Simulation summary

IrOsLuB₂ (space group No. 43) / r2SCAN / net magnetization: 0.00 Bohr magnetons per atom
SnTiNi₂ (space group No. 225) / r2SCAN / volume per atom: 13.9 Å^3/atom [measured: volume = 14.11 Å³/atom (diffraction)]
CrAlO₃ (space group No. 161), double counting: following, kelvin: 600 / PBEsol+DMFT at 600 K, paramagnetic / DMFT long-time local moment along one axis in the paramagnetic state, maximum over sites: 2.9 Bohr magnetons / largest single-axis instantaneous local moment from dynamical mean-field theory: 3.08 Bohr magnetons
δ-Al₃Pd₂ / PBEsol / ρ(300 K): 6.3 μΩ cm
L10 AlTi / PBE / N(E) within ~0.2 eV of E_F: 0.910 states/eV per atom / average v_F: 3.682 10⁵ m/s / isotropically averaged Drude plasma energy: 4.835 eV / in-plane Drude plasma frequency: 5.019 eV / bare c-axis plasma frequency ω_p,c: 4.445 eV / direction-averaged resistivity scaling figure of merit (ρ_0λ): 8.789 10⁻¹⁶ Ω m²
PbZnS2 (space group R-3m) / r²SCAN+rVV10 (remark: doubtful: the gap is so narrow that the bands may be inverted) / hole effective mass (harmonic mean over directions): 0.325 mₑ
LiNa₂SbSe₃ (space group No. 198) / r2SCAN / volume per atom: 25.0 Å^3/atom
HgPbTe₂ (space group No. 160), two-dimensional (2D) nanosheet, number of layers: 2 / r²SCAN+D3(BJ) / cleaving energy: 0.28 J m-2